Formula, Symmetry, System, Functional, Result, experimental value
cubic boron monoarsenide, -, at 2.5 GPa, r2SCAN, theoretical energy gap 1.36 eV, BAs (F-43m) at ambient pressure: band gap 1.8 eV (approximate value)
Ta2GeSi3, No. 99, on the lattice of W2GeSi3, PBEsol, "ρ_ab (phonon-limited, 300 K) 7.997 uOhm cm; e-ph resistivity at 300 K (I ∥ c) 10.08 uOhm cm; dimensionless electron–phonon coupling λ_el-ph 0.252; mean free path of electrons at 300 K 15.13 nm", "unstrained TaGe0.5Si1.5 (alloy, P6222): resistivity 73 μΩ cm (298 K)"
TaRu, P4/mmm, -, PBEsol, V/N 15.5 Å^3/atom, volume 15.79 Å³/atom (diffraction)
hexagonal diamond elemental silicon, -, +1.5% biaxial strain in the (10-10) plane, r2SCAN, V/N 20.6 Å^3/atom, "unstrained Si (Fd-3m): volume 20.02 Å³/atom (300 K, diffraction)"